Calculated properties

When Mg$_2$PdZn (Fm$\bar{3}$m) is calculated with r2SCAN, from the optical spectrum, the Drude plasma frequency is 8.22 eV. We ran DFT-PBE on EuPt4B (P6/mmm) and found that its K$_0$ is 167 GPa. We ran DFT-r2SCAN on zinc-blende CdTe (+3% strain applied along the [001] axis) and found that its computed E$_g$ (direct) is 1.077 eV. Experimentally, unstrained CdTe (F-43m) has a band gap of 1.5 eV (bulk). We ran DFT-PBE on TaRh$_2$ (Pnma) and found that its computed band-gap energy is 0.00 eV. When InGaN$_2$ (P3m1) ((0001) plane strained biaxially by +1.2%) is calculated with DFT-PBE, the electron effective mass m* is 0.06 mₑ. When Li2MgSnSe4 (I-4) is calculated with HSEsol, the computed smallest valence-to-conduction band separation at the same k-point is 2.80 eV, the crystal density is 3.90 g/cm³ and the energy relative to the most stable decomposition products is -7 meV atom⁻¹. In the lab, Li2MgSnSe4 (orthorhombic diamond-like, Pmn21) shows a band gap of 2.62 eV (powder, 300 K, UV-vis-NIR diffuse reflectance). In the lab, Li2MgSnSe4 (orthorhombic) shows a density of 3.867 g/cm³ (calculated from X-ray cell). We ran DFT-PBE on NaPt$_3$O$_4$ (Pm$\bar{3}$n) and found that its crystal density is 11.71 g/cm³, its energy relative to the most stable decomposition products is -15 meV atom⁻¹, its atomisation energy per atom is 4.51 eV atom⁻¹ and its N(E$_F$) is 0.20 per eV per atom. We ran r2SCAN+rVV10 on RbNaO (P4/nmm) and found that its mean refractive index change per unit pressure is -0.14 10⁻³ per GPa, its stress-optical constant C$_{max}$ is 7.8 per TPa, its maximum acousto-optic figure of merit M$_2$ for longitudinal waves is 0.67 10⁻¹⁵ s³/kg and its largest Brillouin scattering figure of merit n⁷p²/ρv is 22.8 10⁻⁹ m² s/kg. We ran GFN1-xTB (tight binding) on Ge$_2$Si (I4$_1$/amd) ((001) plane strained biaxially by +2%) and found that its strain energy E$_s$ is 6.173 meV atom⁻¹ and its mean biaxial stress (tension positive) is 2.046 GPa. When Y$_2$O$_2$(CO$_3$) (Cmcm) is calculated with DFT-r2SCAN, the G is 57 GPa and the Young's modulus (Y) is 151 GPa. When α-AgSbS$_2$ (C2/c) is calculated with a fit to the RPA's screening (on r2SCAN's bands), the screening parameter μ is 1.26 Å⁻¹. When Ti2MoCN2 (I4mm, tetragonal) is calculated with PET-OMat-S (machine-learned potential), the second-order elastic constant C$_{44}$ is 110.7 GPa, the Poisson's ratio (Voigt–Reuss–Hill average) is 0.276, the v$_L$ (polycrystal) is 8.521 km/s, the isotropic aggregate V$_S$ is 4.741 km/s and the θ$_D$ from the mean sound velocity is 729.6 K.